DFT results

When tetragonal Sc3Zr2Ag (P4/mmm, tetragonal) is calculated with DFT-r2SCAN, the E_above_hull is 44 meV per atom, the E_coh per atom is 4.45 eV atom⁻¹, the D(EF) is 1.10 per eV per atom, the bare Sommerfeld coefficient is 15.48 mJ/(mol K²) and the volumetric mass density is 5.23 g/cm3. When monoclinic Fe3(O2)4(PO4)2 (C2/m, monoclinic) is calculated with r2SCAN+U, the heat capacity at constant volume (50 K) is 67 J/(mol K), the heat capacity at constant volume (100 K) is 176 J/(mol K), the heat capacity at constant volume (200 K) is 309 J/(mol K), the heat capacity at constant volume (298 K) is 374 J/(mol K), the heat capacity at constant volume (600 K) is 464 J/(mol K) and the heat capacity at constant volume (1000 K) is 500 J/(mol K). When hexagonal VPdS2 (P-6m2, hexagonal) is calculated with PBEsol+DMFT, the Sommerfeld coefficient γ is 8.848 mJ/(mol K²). We ran DFT-r2SCAN on monoclinic NaSH (P21/m, monoclinic) and found that its heat capacity at constant volume (50 K) is 18.6 J/(mol K), its heat capacity at constant volume (100 K) is 38.4 J/(mol K), its heat capacity at constant volume (200 K) is 54.0 J/(mol K), its heat capacity at constant volume (298 K) is 59.7 J/(mol K), its heat capacity at constant volume (600 K) is 65.1 J/(mol K) and its heat capacity at constant volume (1000 K) is 68.7 J/(mol K). Experimentally, SnS (Pnma) at ambient pressure has a heat capacity of 49 J/(mol K) (298 K) and a standard entropy of 77 J/(mol K) (298.15 K, evaluated compilation). Experimentally, SnS (α, Pnma) at ambient pressure has a linear thermal expansion coefficient of 14.1 10⁻⁶/K (300 K, average over axes). When alpha-SnS (P = 4.5 GPa) is calculated with DFT-r2SCAN, the lowest optical-branch frequency at the BZ center (negative for an imaginary mode) is 43.71 cm^-1, the orientation-averaged linear thermal expansion coefficient αL(300 K) is 8.613 ppm/°C, the Grüneisen γ(300 K) is 0.771, the Cp(300 K) is 47.36 J/(mol K) and the 298.15 K entropy is 73.16 J/(mol K). When La4SiSb2 (I-42d) is calculated with r2SCAN+rVV10, the E_above_hull is 7 meV per atom, the E_coh per atom is 5.05 eV atom⁻¹, the D(EF) is 0.93 per eV per atom, the bare Sommerfeld coefficient is 15.40 mJ/(mol K²), the volumetric mass density is 6.28 g/cm3 and the formation energy E_f calculated with spin–orbit coupling (SOC) is -1.152 eV atom⁻¹. We ran DFT-r2SCAN on Y2IrCuC (P4/mmm) and found that its E_above_hull is 44 meV per atom, its E_coh per atom is 5.90 eV atom⁻¹, its D(EF) is 0.29 per eV per atom, its bare Sommerfeld coefficient is 3.40 mJ/(mol K²), its volumetric mass density is 7.89 g/cm3 and its formation energy E_f calculated with spin–orbit coupling (SOC) is -0.528 eV atom⁻¹. We ran DFT-r2SCAN on tetragonal TiPd12Al3 (P4/mmm, tetragonal) and found that its E_above_hull is 29 meV per atom, its E_coh per atom is 4.67 eV atom⁻¹, its D(EF) is 0.64 per eV per atom, its bare Sommerfeld coefficient is 24.2 mJ/(mol K²) and its volumetric mass density is 10.01 g/cm3.